With r2SCAN+SOC, we obtain for TaCoSi (Pnma) (remark: The undoped crystal's own electrons and holes change the coefficient by 10 μV/K or more up to 10²¹ per cm³ at 300 K, up to 10²¹ at 600 K and up to 10²¹ at 900 K, and the second set's often at heavier doping and lower temperature too. Those values, of which some even have their sign reversed, hang on the overlap, and on giving electrons and holes the same relaxation time. HSE06 gives these bands no gap) a ratio of a-axis electrical conductivity to relaxation time at room temperature without doping of 26 ×10¹⁸ per Ω m s, a ratio of a-axis electrical conductivity to relaxation time at 600 K without doping of 28 ×10¹⁸ per Ω m s, a ratio of a-axis electrical conductivity to relaxation time at 900 K without doping of 31 ×10¹⁸ per Ω m s, an intrinsic σ/τ along b at room temperature of 57 ×10¹⁸ per Ω m s, an intrinsic σ/τ along b at 600 K of 63 ×10¹⁸ per Ω m s and an intrinsic σ/τ along b at 900 K of 69 ×10¹⁸ per Ω m s.
Calculations on a Ni4TiGeO8(100) slab (F-43m, no. 216) with r2SCAN+U (remark: may be polar) yield a surface energy σ of 1.6 J/m².
With rVV10, we obtain for Re2MoS4Se2 (P-6m2, no. 187) a calculated density of 6.842 g cm⁻³, an average distance from each atom to its closest neighbor of 2.469 Å, a lattice constant a of 3.336 Å, a c-axis length of 19.01 Å and an avg. NN distance at the Re site (6 neighbors) of 2.422 Å.
Calculations on C14H12Cl2O2 (P-1, no. 2) with r2SCAN+rVV10 yield a formation energy relative to the convex hull of 218 meV atom⁻¹, a cohesive energy (E_coh) of 4.98 eV atom⁻¹ and a calculated density of 1.56 g cm⁻³.
With r²SCAN, we obtain for CdIn2GeN4 (I-42m, no. 121) (remark: without LO-TO splitting) a highest optical phonon frequency at Γ of 707 cm^-1.
With r2SCAN+rVV10, we obtain for C20H16N2O2 (P-1, no. 2) a formation enthalpy of 0.1 eV atom⁻¹.
Calculations on electrons in Zr2FePdBi2 (I-42d) with r2SCAN+SOC (remark: The undoped crystal's own electrons and holes change the coefficient by 10 μV/K or more up to 10¹⁸ per cm³ at 600 K and up to 10¹⁹ at 900 K, and the second set's often at heavier doping and lower temperature too. Those values hang on the gap, and on giving electrons and holes the same relaxation time. HSE06 gives these bands a gap of 1.00 eV) yield a highest power factor normalised by the relaxation time at room temperature of 7.5 ×10¹⁰ W/(m K² s), a highest power factor normalised by the relaxation time at 600 K of 27 ×10¹⁰ W/(m K² s) and a highest power factor normalised by the relaxation time at 900 K of 47 ×10¹⁰ W/(m K² s).
With r2SCAN+rVV10, we obtain for La8As3NTe4 (R-3m) a 5d orbital population per La atom (occupied states) of 2.0, a barycentre of the filled part of the La 5d band referenced to the Fermi energy of -2.77 eV, a 4f orbital population per La atom (occupied states) of 0.2, a barycentre of the filled part of the La 4f band referenced to the Fermi energy of -2.22 eV, a 4s orbital population per As atom (occupied states) of 1.4 and a barycentre of the filled part of the As 4s band referenced to the Fermi energy of -10.52 eV.
In the lab, LiNiPO4 (Pnma) shows a bulk modulus of 94 GPa (powder, synchrotron XRD in a diamond anvil cell to 39.7 GPa). With r2SCAN+U, we obtain for β′-LiNiPO4 a slope of Eg versus pressure of 22.5 meV/GPa, a calculated V(dE_g/dV) of -3.01 eV, a calculated derivative of the smallest direct gap with respect to ln V of -3.38 eV, a relative change in magnetic moment per unit volumetric strain, (dM/M)/(dV/V) of 0.00 and a bulk modulus (K) of 134 GPa.
With r²SCAN, we obtain for Nb3Pt3Au2 (P4_2/n, no. 86) a mean atomic volume of 16 A^3/atom.
Calculations on MnCO3 (Pnma, no. 62) with r2SCAN+U yield an electron m* (∥ c) of 1.4 m_0, an effective mass of electrons along the crystallographic a axis of 1.4 m_0 and an electron m* (∥ b) of 4.4 m_0.
Calculations on N_Se in In2Se2S (I4_1md, no. 109) with HSE06 yield a charge-state transition level (+1/0) referenced to the VBM of 0.69 eV, a charge-state transition level (+1/0) under the CBM of 1.66 eV, a charge-state transition level (0/-1) referenced to the VBM of 1.24 eV and a charge-state transition level (0/-1) under the CBM of 1.11 eV.